First-principles data

Crystal & Symmetry & System & Theory & Remark & Result & expt. \\
\hline
Sr$_{2}$Ca$_{4}$As$_{3}$F$_{2}$ & I4/mmm, #139 & - & DFT-r2SCAN & - & width of hyperbolic range 0.25 eV; mean interband ε2 from 800 to 2500 nm 3.2 & - \\
AgVO$_{2}$(IO$_{3}$)$_{2}$ & Pccn, #56 & at the r2SCAN geometry & G0W0 from r²SCAN & - & computed least direct gap 3.08 eV & - \\
AgZn$_{2}$GaSe$_{4}$ & Pm, #6 & - & DFT-HSE06 & - & computed least direct gap 0.56 eV; computed band gap with spin-orbit coupling 0.53 eV; computed least direct gap with spin-orbit coupling 0.53 eV & - \\
ordered Hf$_{3}$Sn$_{0.125}$Si$_{1.875}$ (010) & Imm2, #44 & - & DFT-r2SCAN & - & surface energy 2.42 J/m2 & - \\
Lu2Fe3Si5 & P4/mnc & - & DFT-r2SCAN & - & largest spin moment within a sphere 0.63 μB; mean spin splitting in the top 1 eV of filled states 0.020 eV; mean spin splitting in the bottom 1 eV of empty states 0.031 eV; largest spin polarisation of a current 8 %; best other order less best altermagnet 1.5 meV per magnetic atom & - \\
CuZnP2O7 & P21/c & - & DFT-r2SCAN & - & net magnetic moment 0.00 μB/atom & - \\
BaRhN & P4$_{2}$/mmc, #131 & - & DFT-r2SCAN & - & states at the Fermi level 0.35 per eV per atom & - \\
a-O$_{71.43}$Ta$_{28.57}$ & - & Sb incorporated on the Ta site (Sb$_{\mathrm{Ta}}$) & DFT-HSE06 & this method failed its lab check; a learned potential made the glass & standard deviation over sites of the transition level above valence band (+1/0) 0.28 eV; standard deviation over sites of the transition level above valence band (0/-1) 0.36 eV; standard deviation over sites of the transition level above valence band (-1/-2) 0.60 eV; standard deviation over sites of the transition level above valence band (0/-2) 0.37 eV & - \\
TlMnO3 & C2/c & - & r²SCAN+U & - & energy above hull 58 meV/atom; density 8.72 g/cm³; formation energy with spin-orbit coupling -1.392 eV/atom & - \\
Cu2InAlSe2S2 & C2 & electrons & HSE06 + SOC & - & highest power factor over relaxation time (300 K) 1.7 ×10¹⁰ W/(m K² s); highest power factor over relaxation time (600 K) 4.5 ×10¹⁰ W/(m K² s); highest power factor over relaxation time (900 K) 8.1 ×10¹⁰ W/(m K² s) & - \\
NbRu2Mo5 & I4/mmm & - & r²SCAN+SOC & - & volume 15.4 Å³/atom & - \\
Ru2NbAl & P4/mmm & - & DFT-r2SCAN & - & volume 14.6 Å³/atom & Ru2NbAl (Fm-3m): volume = 14.43 Å³/atom (diffraction) \\
ordered AlSb$_{0.75}$As$_{0.25}$ & P-43m, #215 & O incorporated on the Sb sublattice (O$_{\mathrm{Sb}}$), in the growth environment that most promotes this defect & r²SCAN+rVV10 with HSE06 band edges & further charges may be stable & formation energy with Fermi level in mid gap 3.19 eV & - \\
Ag2MgO4 & I41/a & holes & r²SCAN + SOC & The undoped crystal's own electrons and holes change the coefficient by 10 μV/K or more up to 10¹⁸ per cm³ at 900 K, and the second set's often at heavier doping and lower temperature too. Those values hang on the gap, and on giving electrons and holes the same relaxation time. r2SCAN usually makes a gap too narrow; The holes are so heavy that they may hop rather than move in bands, which the calculation assumes & Seebeck coefficient at 900 K (doping 1e+18 per cm³) 473 μV/K; Seebeck coefficient at 900 K (doping 1e+19 per cm³) 707 μV/K; Seebeck coefficient at 900 K (doping 1e+20 per cm³) 515 μV/K; Seebeck coefficient at 900 K (doping 1e+21 per cm³) 318 μV/K & - \\
NbCoAu & Cmcm, #63 & - & DFT-r2SCAN & - & plasma frequency 2.48 eV; rms Fermi velocity 2.53 ×10⁵ m/s; resistivity times mean free path 22.9 ×10⁻¹⁶ Ω m²; lowest plasma frequency 1.93 eV; highest plasma frequency 2.85 eV; resistivity times mean free path along best axis 18.4 ×10⁻¹⁶ Ω m² & - \\
NaLiPaI$_{6}$ & P-31c, #163 & - & r²SCAN+rVV10 & - & sizes of spin moments (with spin-orbit coupling, Pa) 0.96 μB & - \\
Nb$_{3}$Al$_{4}$ & Immm, #71 & - & DFT-r2SCAN & - & density 5.564 g/cm³; mean distance to the nearest neighbour 2.646 Å; lattice constant a 2.888 Å; lattice constant b 4.415 Å; lattice constant c 18.10 Å; mean distance from the Al site to its first shell of neighbours 2.570 Å & - \\
Sr$_{5}$Ga$_{6}$O$_{14}$ & P2$_{1}$/c, #14 & native Ga interstitial (Ga$_{\mathrm{i}}$), in the growth environment that most promotes this defect & r²SCAN with HSE06 band edges & further charges may be stable & formation energy with Fermi level at valence band top (charge +3) -5.40 eV; formation energy with Fermi level at valence band top (charge +2) -2.33 eV & - \\
RbGeIO$_{6}$ & P312, #149 & - & DFT-HSE06 & - & computed band gap 4.67 eV & - \\
Rb$_{2}$CoRh$_{2}$S$_{4}$ & Fmmm, #69 & - & DFT-r2SCAN & - & formation energy -0.85 eV/atom & - \\
film of Fdd2 platinum tetrafluoride (110) on P6$_{3}$/mmc molybdenum disulfide (0001), coincidence cell 2 & - & - & r²SCAN+rVV10 & - & work of separation 0.352 J/m²; shortest distance across 2.75 Å; interface dipole 2.65 eV & - \\
C$_{10}$H$_{8}$ClN$_{3}$O$_{4}$ & P-1, #2 & - & r²SCAN+rVV10 & - & energy above hull 403 meV/atom; cohesive energy 4.92 eV/atom; density 1.69 g/cm³ & - \\
Mg$_{2}$RhGe & P6$_{3}$/mmc, #194 & - & DFT-r2SCAN & - & plasma frequency 5.15 eV; rms Fermi velocity 8.56 ×10⁵ m/s; resistivity times mean free path 16.9 ×10⁻¹⁶ Ω m²; lowest plasma frequency 1.48 eV; highest plasma frequency 6.22 eV; resistivity times mean free path along best axis 11.8 ×10⁻¹⁶ Ω m² & - \\
Ag$_{2}$CdGeS$_{2}$Se$_{2}$ & Fmm2, #42 & - & DFT-PBEsol & - & bulk modulus 61 GPa & - \\